{"formula": "NH13CdC6O9 (P21, 60 atoms per cell, 298 K, diffraction)", "source": "experimental", "unit cell volume [Å³]": 542}
{"formula": "Sr2C2N3 (P63/mmc, 28 atoms per cell, diffraction)", "source": "experimental", "unit cell volume [Å³]": 619}
{"formula": "Sm2Zn6Ge3 (P-62m, Z = 1, diffraction)", "source": "experimental", "unit cell volume [Å³]": 203}
{"formula": "NaMnCl3 (R-3, hexagonal axes, Z = 6, diffraction)", "source": "experimental", "unit cell volume [Å³]": 701}